r2SCAN+rVV10 gives Na$_{2}$CaCeSe$_{4}$ [P2/m] a Pugh ratio (K/G) of 1.65, a longitudinal wave velocity of 4.02 km/s, a transverse elastic wave velocity v$_{t}$ of 2.33 km/s, a mean sound speed of 2.58 km/s, a T$_{D}$ of 260 K and a κ$_{L}$,min of 0.55 W/(m·K).
r2SCAN+rVV10 predicts that Ba$_{2}$GaAsTe$_{5}$ [Pnma] has a K$_{0}$ of 26 GPa.
r2SCAN meta-GGA predicts that SrPt$_{2}$O$_{6}$ [P$\bar{3}$1m] has an abs(m$_{spin}$) on Pt (SOC) of 0.28 μB and an abs(m$_{spin}$) on O (SOC) of 0.15 μB.
r2SCAN meta-GGA predicts that Hf2Ni3Zn2 [R-3m] has a net spin magnetisation including spin-orbit coupling of 0.38 μB per formula unit.
HSE06+SOC predicts that an InAsP (P content 18.75%)/GaAsSb (Sb content 75%) heterostructure, strained to GaAs$_{0.25}$Sb$_{0.75}$ (001) has a ΔE$_{c}$ (GaAs$_{0.25}$Sb$_{0.75}$ relative to InAs$_{0.8125}$P$_{0.1875}$) of 0.592 eV, a ΔE$_{v}$ (InAs$_{0.8125}$P$_{0.1875}$ relative to GaAs$_{0.25}$Sb$_{0.75}$) of -0.517 eV, a theoretical energy gap of InAs$_{0.8125}$P$_{0.1875}$ of 0.495 eV and a theoretical energy gap of GaAs$_{0.25}$Sb$_{0.75}$ of 0.570 eV.
SCAN+rVV10 gives Ca$_{2}$AlBiO$_{6}$ [R3] (remark: doubtful) an atomic volume of 11.7 Å3/atom.
r2SCAN with HSE06 band edges predicts that the V$_{Mg}$ defect in Mg$_{3}$HgO$_{4}$ [Cmmm] (4f position, fractional coordinates 0.25, 0.25, 0.5, host decomposition products as atomic reservoirs) (remark: further charges may be stable) has a defect formation energy with E$_{F}$ halfway between the VBM and CBM of 0.25 eV.
HSE06 hybrid DFT predicts that the V$_{Sn}$ defect in strontium stannate [Imma] (remark: further charges may be stable; The perfect crystal gains by a distortion that a defect or a carrier set off in another calculation, so it is probably unstable at 0 K, and these numbers are for the undistorted form) has a (0/4-) level relative to the valence band maximum of 1.76 eV and a (0/4-) level's depth below the conduction band minimum of 1.71 eV.
r2SCAN+rVV10 gives C$_{11}$H$_{16}$O$_{2}$S$_{5}$ [P2$_{1}$] a convex hull distance ΔE$_{hull}$ of 176 meV per atom, a cohesive energy of 4.34 eV atom⁻¹ and a mass density of 1.57 g/cm³.
r2SCAN meta-GGA gives Ta$_{4}$V$_{2}$Ga$_{3}$C$_{3}$ [C2/c] a mean Bader basin volume V$_{Bader}$ of Ta of 13.6 Å³, a mean Bader basin volume V$_{Bader}$ of V of 9.6 Å³, a mean Bader basin volume V$_{Bader}$ of Ga of 18.2 Å³ and a mean Bader basin volume V$_{Bader}$ of C of 10.9 Å³.
r2SCAN meta-GGA predicts that YCu$_{3}$Si$_{2}$ [C2/m] (remark: metallic, and in good metals electrons carry most of the heat) has a Pugh ratio (K/G) of 2.04, a longitudinal wave velocity of 5.78 km/s, a transverse elastic wave velocity v$_{t}$ of 3.15 km/s, a mean sound speed of 3.51 km/s, a T$_{D}$ of 423 K and a κ$_{L}$,min of 1.1 W/(m·K).
r2SCAN+rVV10 predicts that 1T-tantalum diselenide has a maximum phonon wavenumber of 273 cm-1, an arithmetic mean of the phonon frequencies of 155 cm-1, a Θ$_{D}$ from the first moment of the phonon DOS of 298 K, a largest gap in the vibrational density of states (VDOS) of 55 cm-1 and a zero-point vibrational energy (ZPVE) of 28.9 meV per atom. In experiments on it, the Debye temperature is 206 K (calorimetric, PPMS specific heat).